Computed values

With r²SCAN, we obtain for MnP-type NiSi [Pnma] an electrical resistivity due to phonon scattering at 300 K in the direction of highest conductivity, calculated with r²SCAN of 8.89 μΩ-cm, a r2SCAN electrical resistivity anisotropy ratio (max/min) of 1.08, a phonon contribution to the resistivity at 77 K (Ziman formula, r2SCAN meta-GGA) of 1.02 μΩ-cm, a phonon-limited temperature coefficient of resistivity α (r2SCAN, 300 K) of 0.392 % per K, an electron transport lifetime τ_tr at 300 K (Drude model, r2SCAN) of 18.0 fs and a r2SCAN plasma frequency of 5.41 eV. Experimentally, it has a plasma energy of 3.8 eV (Drude fit to optical constants).
Calculations on Li4B3C5 [P-6m2] with r²SCAN yield an electrical resistivity due to phonon scattering at 300 K in the direction of highest conductivity, calculated with r²SCAN of 10.34 μΩ-cm.